{"formula": "BaCa2S3", "sg": "Immm", "xc": "DFT (r2SCAN)", "calculated band gap E_g [eV]": 2.65}
{"formula": "AuGaMgY", "sg": "F-43m, cubic", "xc": "DFT (PBEsol)", "lowest Γ-point phonon frequency excluding acoustic modes (imaginary reported as negative) [1/cm]": 87.15}
{"formula": "monoclinic aluminum niobate", "case": "chlorine-for-oxygen substitution (Cl_O), 4i, frac. coords. 0.14 0 0.03, growth conditions minimizing the defect's E_form", "xc": "r2SCAN with HSE06 band edges", "ΔE_f(q = 0) with the Fermi energy at the VBM [eV]": 2.27, "ΔE_f(q = -1) with the Fermi energy at the VBM [eV]": 7.92}
{"formula": "amorphous Si0.76Zr0.15Al0.09O1.96", "xc": "r2SCAN+rVV10", "remark": "a learned potential made the glass; the cells have voids", "phonon heat capacity C_v(100 K) in the harmonic approximation [J/g·K]": 0.244, "phonon heat capacity C_v(150 K) in the harmonic approximation [J/g·K]": 0.379, "phonon heat capacity C_v(200 K) in the harmonic approximation [J/g·K]": 0.492, "phonon heat capacity C_v(250 K) in the harmonic approximation [J/g·K]": 0.586, "phonon heat capacity C_v(300 K) in the harmonic approximation [J/g·K]": 0.663, "phonon heat capacity C_v(400 K) in the harmonic approximation [J/g·K]": 0.780}
{"formula": "Lu3S4", "sg": "C2/m", "xc": "vdW-DF2", "remark": "doubtful: it includes the strain energy of another functional's geometry", "E_f [eV/atom]": -2.20}
{"formula": "Cr5Ir6Rh", "sg": "Immm, orthorhombic", "xc": "DFT (r2SCAN)", "resistivity × MFP, worst axis [×10⁻¹⁶ Ω m²]": 15.8}
{"formula": "TaMo15", "sg": "Pm-3m", "case": "+0.5% biaxial strain in the (001) plane", "xc": "hybrid DFT (HSE06)", "calculated band gap E_g [eV]": 0.00}
{"formula": "KCaNb2O6", "sg": "Cmmm", "case": "+1.5% shear strain between [010] and [001]", "xc": "DFT (r2SCAN)", "average nearest-neighbour interatomic distance [Å]": 2.130, "minimum first-shell coordination distance d_min of Ca [Å]": 2.603, "maximum first-shell Ca–neighbour separation r_max [Å]": 2.977}
{"formula": "CoIr2Si4", "sg": "C2/m", "xc": "DFT (r2SCAN)", "crystallographic density D_x [g/cm³]": 9.598, "average nearest-neighbour interatomic distance [Å]": 2.357, "a-axis lattice constant [Å]": 12.00, "b-axis lattice constant [Å]": 2.897, "c lattice constant [Å]": 6.136, "∠(a, c) of the conventional cell [degrees]": 115.6}
{"formula": "As2OSr3", "sg": "Pbam, orthorhombic", "xc": "r2SCAN+rVV10", "hole eff. mass (b direction) [m_e]": 0.36, "effective hole mass parallel to a [m_e]": 0.71, "c-axis hole mass m_h,c [m_e]": 2.9}
{"formula": "ClO3RbU", "sg": "P21/m, monoclinic", "case": "uniaxially strained by +1% along [100]", "experimental value": "unstrained ClO3RbU (P21/m): volume = 20.88 Å³/atom (296 K, diffraction)", "xc": "r2SCAN+SOC", "atomic volume [A^3/atom]": 21.3}
{"formula": "CSiTi3", "sg": "Cmcm, orthorhombic", "case": "manganese-for-titanium substitution (Mn_Ti) (14-fold site), 1/18 substitution", "xc": "N12", "average DOS within approximately ±0.4 eV of the Fermi level [states/eV per atom]": 0.668, "spin polarisation near the Fermi level [%]": 2.80, "M_tot per cell [μ_B]": 1.184, "largest local spin magnetic moment μ_spin [μ_B]": 1.475}
{"formula": "BaSb2F12 (barium hexafluoroantimonate)", "sg": "P-1, triclinic", "xc": "r2SCAN+rVV10 shifted to the HSE06 gap", "refractive index at 589 nm in a direction 44° from the b axis": 1.50, "refractive index at 589 nm in a direction 23° from the a axis": 1.50, "refractive index n for 589 nm light polarised at 31° to the c axis": 1.51}
{"formula": "Al2GaY8", "sg": "P-1, triclinic", "xc": "DFT (r2SCAN)", "a-axis lattice constant [Å]": 5.047, "b-axis lattice constant [Å]": 6.717, "c lattice constant [Å]": 9.768}
{"formula": "Ir2Si/GaN(0001) interface", "xc": "r2SCAN with HSE06 band edges", "remark": "this method failed its lab check", "electron barrier height [eV]": 0.71, "hole barrier height [eV]": 2.44}
{"formula": "Ge2SSe", "sg": "P21/m, monoclinic", "case": "sulfur vacancy (V_S)", "xc": "r2SCAN+rVV10 with HSE06 band edges", "charge-state transition level (2+/0) referenced to the VBM [eV]": 0.39, "charge-state transition level (2+/0) under the CBM [eV]": 1.15}